Computed values

Crystal, Symmetry, Case, Method, Remark, Volume [Å³/atom], measured
Ti2CuAl, P21/m, +1.2% uniaxial strain along [100], r2SCAN meta-GGA, -, 15, -
rhombohedral La4ZnIn2, R-3m, -, r2SCAN meta-GGA, -, 33, -
orthorhombic Hg3SSeTe, Imm2, -, PET-OMat-S (machine-learned potential), -, 31, -
tetragonal Sr2Zn3Al5, P-4m2, +3% biaxial strain in the (110) plane, r2SCAN meta-GGA, -, 22, -
monoclinic Cu3Ag7, Cm, -, r2SCAN meta-GGA, -, 16, -
orthorhombic K2AgNbS4, Fddd, -, r2SCAN+rVV10, -, 27, volume = 27.62 Å³/atom (diffraction)
orthorhombic TiRuB, Pbam, -, r2SCAN meta-GGA, -, 11, -
tetragonal Fe7InN2, P4/mmm, -, WC, -, 11, -
trigonal Sc2C, P-3m1, -0.5% biaxial strain in the (0001) plane, MS-PBEl, -, 18, -
orthorhombic PtIrBr7, Pnma, -, r2SCAN+rVV10, -, 27, -
monoclinic Y2ZnGeO6, C2, -, r2SCAN meta-GGA, -, 12, -
NaCe2Br6, P-31m, -, r2SCAN+U, -, 36, -
CaCu0.25Au0.75In2, Cmcm, substitutionally disordered alloy, r2SCAN meta-GGA, -, 23, -
monoclinic Zr5TaRu8Ga2, P2/m, +2.4% biaxial strain in the (100) plane, HSE06 hybrid DFT, -, 16, -
K, Im-3m, -, r2SCAN meta-GGA, -, 76, "volume = 72.23 Å³/atom (78 K, diffraction)"
Ce3BiGe4O16, C222, -, r2SCAN meta-GGA, -, 14, -
Sr2PdSn2O8, C2/m, -, r2SCAN meta-GGA, -, 14, -
Ti6SnBi2, P-62m, -, mBEEF, -, 20, -
Cs2SnPbSe6, P1, +2% biaxial strain in the (001) plane, HSE06 hybrid DFT, doubtful: it relaxed to a cell whose proportions differ from the given one's by over 8%, 39, -
tetragonal TiCrMn, I4mm, -, PET-OMat-S (machine-learned potential), -, 13, -
tetragonal BaAg2SiS4, I-42m, -, r2SCAN+rVV10, -, 23, -
tetragonal Ag2MoTe4, I-42m, -, rev-vdW-DF2, -, 31, -
monoclinic Sn2HfGeN4, Cm, +2% uniaxial strain along [010], r2SCAN meta-GGA, -, 16, -
monoclinic Cu2ZrSeS2, Cm, -, r2SCAN meta-GGA, -, 20, -
tetragonal LaCoNiP2, I-4m2, -, r2SCAN meta-GGA, -, 16, -
monoclinic In2Sb2SeSTe4, Cm, -, DFT-LDA, -, 28, -
tetragonal WPt14Cu, P4/mmm, -, r2SCAN meta-GGA, -, 15, -
orthorhombic CuSiO3, Pmma, -1% biaxial strain in the (001) plane, HSE06+D3(BJ), not the ground state, 11, unstrained CuSiO3 (R-3): volume = 15.50 Å³/atom (diffraction)
tetragonal In4As2PSb, I-4, -, HSE06 hybrid DFT, -, 29, -
In3AlPSb3, Amm2, -, DFT (PBEsol), -, 31, -
tetragonal BaVC, P4/nmm, -, r2SCAN meta-GGA, -, 26, -
tetragonal Ba8La, I4/mmm, -, r2SCAN meta-GGA, -, 63, -